BiTeSe4 in #10
functional: r2SCAN+rVV10
mean atomic volume: 27.6 Å³ per atom

CrTeS in R-3m
functional: r2SCAN+rVV10
mean atomic volume: 22.1 Å³ per atom

La2PbBr8 in #12
functional: r2SCAN+rVV10
mean atomic volume: 32.8 Å³ per atom

Zn3HgO4 in #115
functional: MACE-MPA-0 (machine-learned potential)
mean atomic volume: 13.8 Å³ per atom

Ag4Mg2La in #139
functional: DFT-r2SCAN
mean atomic volume: 20.8 Å³ per atom

PdPr2O4 in #64
functional: DFT-r2SCAN
mean atomic volume: 14.8 Å³ per atom

Pd5Cu4 in I4/mmm
functional: DFT-r2SCAN
mean atomic volume: 13.5 Å³ per atom

Ga2FeLa6 in #189
functional: DFT-r2SCAN
mean atomic volume: 29.5 Å³ per atom

Fe4MnSi3 in #38
functional: DFT-r2SCAN
mean atomic volume: 11.6 Å³ per atom

rock-salt InSb
functional: DFT (LDA)
mean atomic volume: 26.8 Å³ per atom
expt.: InSb (F-43m): volume 33.98 Å³/atom (diffraction)

C7H5BrSe2 in #4
functional: r2SCAN+D3(BJ)
mean atomic volume: 14.2 Å³ per atom

GaRuYSb3 in #129
functional: r2SCAN+rVV10
mean atomic volume: 23.4 Å³ per atom

Pt5Se9Te in #8, -2.4% axial strain in the [001] direction
functional: r2SCAN+D3(BJ)
mean atomic volume: 21.2 Å³ per atom

CuZr in #221
functional: DFT-r2SCAN
mean atomic volume: 17.4 Å³ per atom

MoP2 in #12, +2.4% axial strain in the [001] direction
functional: DFT-HSE06
mean atomic volume: 14.5 Å³ per atom

ErNd2Na3S6 in #12
functional: DFT-r2SCAN
mean atomic volume: 23.7 Å³ per atom